Simulation summary

Crystal; Space group; Functional; Remark; Mean atomic volume [Å³ per atom]; expt.
Na2TlSnBr6; R3; r2SCAN+rVV10; -; 32; -
Y₆Cu₄AgAu; I4/mmm; DFT-r2SCAN; -; 22; -
HoRhSn; P-62m; DFT-r2SCAN; -; 21; volume = 20.66 Å³/atom (diffraction)
TiW₂NbC₄; Pmm2; DFT-HSE06; -; 10; -
SrZnInSi₂; Imm2; HISS; -; 22; -
Ta₂VN₅; P2₁/c; DFT-r2SCAN; -; 12; -
K₂TaBr₆; Fm-3m; DFT-HSE06; doubtful: the cells may be in different spin or electronic states, so their differences needn't come from the stated change; 33; -
V₇O₉; R3c; r2SCAN+U; -; 10; -